{"formula": "a-(SiO2)0.802(La2O3)0.156(Al2O3)0.042", "xc": "r2SCAN+rVV10", "remark": "a learned potential made the glass", "density [g/cm³]": 3.523, "Young's modulus [GPa]": 64.120, "mean coordination of the cations": 4.708, "mean bond length [Å]": 1.963, "formation energy [eV/atom]": -3.198}
{"formula": "MgIr2Ga2", "sg": "P4/mbm", "xc": "DFT (r2SCAN)", "remark": "elastically unstable", "density [g/cm³]": 12.1}
{"formula": "Sc3Mn8Al", "sg": "P1", "xc": "DFT (r2SCAN)", "density [g/cm³]": 5.04}
{"formula": "Li4Sn3O8", "sg": "R-3m", "xc": "DFT (r2SCAN)", "density [g/cm³]": 5.27, "cohesive energy [eV/atom]": 4.48}
{"formula": "ScNbNi2Ge2", "sg": "R3m", "xc": "DFT (r2SCAN)", "density [g/cm³]": 6.97, "energy above competing phases [meV/atom]": -6, "cohesive energy [eV/atom]": 5.28}
{"formula": "RbSnTe2F", "sg": "P21/m", "xc": "DFT (r2SCAN)", "density [g/cm³]": 5.122, "mean distance to the nearest neighbour [Å]": 2.596, "lattice constant a [Å]": 8.517, "lattice constant b [Å]": 4.313, "lattice constant c [Å]": 8.656, "β of the conventional cell [°]": 102.7}
{"formula": "a-In20Si29Te51 (at.%)", "xc": "r2SCAN+rVV10", "remark": "a learned potential made the glass", "density [g/cm³]": 4.87}
{"formula": "KNbS2", "sg": "P63/mmc", "xc": "DFT (r2SCAN)", "density [g/cm³]": 4.04, "energy above competing phases [meV/atom]": -5, "cohesive energy [eV/atom]": 4.69}
{"formula": "amorphous Si50K30P15Na5 oxide", "xc": "r2SCAN+rVV10", "remark": "a learned potential made the glass", "density [g/cm³]": 2.29}
{"formula": "FeNi4Zn3", "sg": "P4/mmm", "xc": "DFT (r2SCAN)", "density [g/cm³]": 8.75, "energy above competing phases [meV/atom]": 17, "cohesive energy [eV/atom]": 3.66, "states at Fermi level [per eV per atom]": 0.43}
{"formula": "WS2O", "sg": "P4/mmm", "xc": "DFT (r2SCAN)", "density [g/cm³]": 5.267, "mean distance to the nearest neighbour [Å]": 2.118, "mean distance from O to its 2 nearest neighbours [Å]": 1.892, "mean distance from S to its 2 nearest neighbours [Å]": 2.345}
{"formula": "Ga3SbAs2", "sg": "C2", "xc": "r2SCAN+rVV10", "density [g/cm³]": 5.46, "energy above competing phases [meV/atom]": 18, "cohesive energy [eV/atom]": 3.35}
{"formula": "Ag9Ge2O8(NO3)", "sg": "P1", "xc": "DFT (r2SCAN)", "density [g/cm³]": 6.54, "energy above competing phases [meV/atom]": 3, "cohesive energy [eV/atom]": 3.65}
{"formula": "amorphous Ge32Sb27Te41", "xc": "r2SCAN+rVV10", "remark": "a learned potential made the glass", "density [g/cm³]": 5.661, "Young's modulus [GPa]": 28.425, "mean coordination": 2.993, "mean bond length [Å]": 2.742, "formation energy [eV/atom]": 0.074}
{"formula": "Pb3Zn3Te5Se", "sg": "Cm", "xc": "rVV10", "density [g/cm³]": 6.165, "mean distance to the nearest neighbour [Å]": 2.755, "lattice constant a [Å]": 7.502, "lattice constant b [Å]": 12.99, "lattice constant c [Å]": 8.839, "β of the conventional cell [°]": 106.3}
{"formula": "VNi6", "sg": "R-3m", "xc": "DFT (r2SCAN)", "remark": "elastically unstable", "density [g/cm³]": 8.90}
{"formula": "La2IrPt3Sn4", "sg": "P-4m2", "xc": "DFT (r2SCAN)", "density [g/cm³]": 11.3}
{"formula": "Fe79W7B14 amorphous alloy (at.%)", "xc": "DFT (r2SCAN)", "remark": "a learned potential made the glass", "density [g/cm³]": 8.61}
{"formula": "ZnAu3GaSe4", "sg": "P4/nmm", "xc": "r2SCAN+rVV10", "density [g/cm³]": 8.21, "energy above competing phases [meV/atom]": 264, "cohesive energy [eV/atom]": 3.15, "states at Fermi level [per eV per atom]": 0.17}
{"formula": "PbSi2Se2", "sg": "P-3m1", "xc": "r2SCAN+rVV10", "density [g/cm³]": 5.44, "energy above competing phases [meV/atom]": 170, "cohesive energy [eV/atom]": 3.89}
{"formula": "CsAsSe2", "sg": "P21/c", "xc": "DFT (r2SCAN)", "density [g/cm³]": 4.29, "energy above competing phases [meV/atom]": -12, "cohesive energy [eV/atom]": 2.91}
{"formula": "Sm2Cr2Fe15", "sg": "R-3m", "xc": "DFT (r2SCAN)", "density [g/cm³]": 7.79, "energy above competing phases [meV/atom]": 106, "states at Fermi level [per eV per atom]": 0.61}
{"formula": "Pd8AuGe2", "sg": "C2/m", "xc": "DFT (r2SCAN)", "density [g/cm³]": 11.78, "energy above competing phases [meV/atom]": 24, "cohesive energy [eV/atom]": 4.32, "states at Fermi level [per eV per atom]": 0.36}
{"formula": "Sr3Al5P", "sg": "Cmcm", "xc": "DFT (r2SCAN)", "density [g/cm³]": 2.98, "energy above competing phases [meV/atom]": 79, "cohesive energy [eV/atom]": 3.43, "states at Fermi level [per eV per atom]": 0.41}
{"formula": "LiMgPO4", "sg": "Cmcm", "xc": "DFT (r2SCAN)", "density [g/cm³]": 3.10, "cohesive energy [eV/atom]": 5.34}
{"formula": "Dy2Ge6O2Se7", "sg": "P-3m1", "xc": "r2SCAN+rVV10", "density [g/cm³]": 6.41, "energy above competing phases [meV/atom]": 78}
{"formula": "Nd2CuO4", "sg": "I4/mmm", "experimental value": "density = 7.3 g/cm³ (tetragonal), a = 3.944, c = 12.169 Å (tetragonal T' structure, single crystal, neutron diffraction)", "xc": "DFT (PBEsol)", "density [g/cm³]": 7.765, "mean distance to the nearest neighbour [Å]": 2.146, "lattice constant a [Å]": 3.892, "lattice constant c [Å]": 11.75, "mean distance from the Nd site to its 8 nearest neighbours [Å]": 2.446}
{"formula": "PbLu6Bi9Te24", "sg": "R3m", "xc": "r2SCAN+rVV10", "density [g/cm³]": 7.53, "energy above competing phases [meV/atom]": 39, "cohesive energy [eV/atom]": 3.56, "states at Fermi level [per eV per atom]": 0.26}
{"formula": "chalcopyrite CuGaSe2", "experimental value": "density = 5.56 g/cm³ (chalcopyrite), cohesive energy = 3.456 eV per atom (heat of atomization)", "xc": "r2SCAN+rVV10", "density [g/cm³]": 5.62, "energy above competing phases [meV/atom]": -39, "cohesive energy [eV/atom]": 3.70}
{"formula": "K2Zn6O7", "sg": "P42/mnm", "xc": "DFT (r2SCAN)", "density [g/cm³]": 4.96, "energy above competing phases [meV/atom]": 6, "cohesive energy [eV/atom]": 3.61}
{"formula": "VGe2", "sg": "P6222", "xc": "DFT (r2SCAN)", "density [g/cm³]": 7.51, "energy above competing phases [meV/atom]": 94, "cohesive energy [eV/atom]": 4.26, "states at Fermi level [per eV per atom]": 0.38}
{"formula": "ZnSe2", "sg": "P-421m", "xc": "r2SCAN+rVV10", "density [g/cm³]": 5.14, "energy above competing phases [meV/atom]": 100, "cohesive energy [eV/atom]": 2.81}